hexagonal ZrMoNb2N4 (P-6m2); DFT (PBEsol); ρ_calc 8.427 g/cm^3; mean NN distance 2.177 Å; lattice parameter a 2.984 Å; unit-cell edge length c 10.97 Å; average distance from the Mo site to its 6 nearest neighbors 2.170 Å
CsAl2NbO6 (P-1); r2SCAN meta-GGA; ρ_calc 4.42 g/cm^3; decomposition energy (negative if stable) 76 meV atom⁻¹; cohesive energy of the solid 6.08 eV per atom
monoclinic CoB2O4 (C2/c); r2SCAN+U; highest magnetic moment on any atom 2.62 μB; magnetic polarization J 0.00 T; energy of the lowest non-ferromagnetic order relative to the ferromagnetic state -5 meV per magnetic atom
orthorhombic NbWTe4 (Pmn2_1), 2D sheet, 2 layers; PBE+D3(BJ); cleavage energy E_cl 0.7 J m-2
cubic Pd2Si (Fm-3m); DFT (PBEsol); volume per atom 15 A^3/atom [observed: Pd2Si (P-62m): volume 13.94 Å³/atom (diffraction)]
Ca3Gd2Pb3 (P63/mcm); r2SCAN+rVV10; volume per atom 32 A^3/atom
tetragonal VN2F2 (P4/mmm); r2SCAN+rVV10; ρ_calc 2.42 g/cm^3; decomposition energy (negative if stable) 151 meV atom⁻¹; cohesive energy of the solid 5.08 eV per atom
cubic BaFeO3; r2SCAN meta-GGA; formation energy per atom -2.2 eV per atom
Sn2S3Se (Ima2); PBE+D3 (remark: doubtful); directionally averaged hole effective mass (harmonic mean) 0.827 m_e
hexagonal Cs2MgGeBr6 (P6_3mc); HSE06 hybrid DFT; theoretical electronic band gap 3.9 eV
monoclinic CuSi2P3 (Cc); r2SCAN+rVV10; formation energy per atom -0.3 eV per atom
hexagonal KCuP (P6_3/mmc); PET-OMAD-S (machine-learned potential) (remark: without LO-TO splitting); highest phonon wavenumber at q = 0 (without LO–TO splitting) 333 1/cm
rock-salt TaC (Fm-3m), at 4 GPa; DFT-LDA (remark: without LO-TO splitting); highest phonon wavenumber at q = 0 (without LO–TO splitting) 580 1/cm
Na2MgGeS4 (I-4); HSE06 hybrid DFT; theoretical electronic band gap 3.9 eV
NaLaTiO4 (I4mm); HSE06 hybrid DFT; formation energy per atom -3.1 eV per atom
beta-HgCrO4, (001) surface, no spin; r2SCAN+rVV10 (remark: perhaps lowered by a distortion); surface energy γ 0.6 J m-2